PBEsol run on CdTiWO6 (space group P-31c) finished: direction-averaged hole mass m_h (harmonic mean) = 0.978 m_0, G_VRH = 53.59 GPa, polycrystalline Young's modulus (Hill) = 141.5 GPa, C11 = 282.5 GPa, C12 = 146.1 GPa
r²SCAN+rVV10 run on La3ScSb5 (space group P63/mcm) finished: ε_2^inter(3 eV) = 15, ε_2^inter(5 eV) = 10
GFN1-xTB (tight binding) run on Ge3C (space group R3m) finished: Debye temperature from elastic wave velocities = 300.3 K
r2SCAN run on ScCo2CP (space group Cmcm) finished: magnetization = 0.10 T, electron spin polarisation at ε_F = 17 %
r²SCAN+D3(BJ) run on sulfuric anhydride (space group P21/c), +2% biaxial strain parallel to (001) finished: cell volume per atom = 13 Å3/atom [lab value: unstrained SO3 (P21/c): volume = 13.78 Å³/atom (diffraction)]
r2SCAN run on rock-salt magnesium sulphide (space group Fm-3m), (100) slab, terminated by MgS over MgS finished: azimuthally averaged tensile surface stress = 1.7 N/m
r2SCAN run on YCd4O(BO3)3 (space group Cm) (remark: signs depend on the cell's orientation) finished: second-order NLO tensor element d12 = 2.38 pm/V, second-order NLO tensor element d11 = -1.70 pm/V, second-order NLO tensor element d32 = 1.63 pm/V, second-order NLO tensor element d31 = -1.59 pm/V, second-order NLO tensor element d13 = -1.11 pm/V, second-order NLO tensor element d33 = -0.60 pm/V
r²SCAN+rVV10 run on Ge2SiAs3 (space group C2/m) finished: V_zz(Si) = -2.48 ×10²¹ V/m², electric field gradient asymmetry η at the silicon nucleus = 0.02
PET-OMat-S (machine-learned potential) run on RbKTeSe (space group P3m1) finished: cell volume per atom = 42 Å3/atom
r2SCAN run on Sr2Pd6BP (space group R-3m) finished: volume-normalized absorption cross section of a small nanosphere in water (400–700 nm) = 22 μm²/μm³, volume-normalized absorption cross section of a small nanosphere in water (700–1350 nm) = 9.5 μm²/μm³
r2SCAN run on Fe4Ni (space group R-3m), (11-20) slab finished: E_surf = 2.4 J m-2
r²SCAN+U run on La2CoTi3O10 (space group I-4m2) finished: B/G = 2.06, P-wave velocity V_P = 6.87 km/s, shear wave velocity = 3.73 km/s, Debye velocity = 4.16 km/s, Θ_D = 535 K, minimum lattice thermal conductivity = 1.5 W/(m K)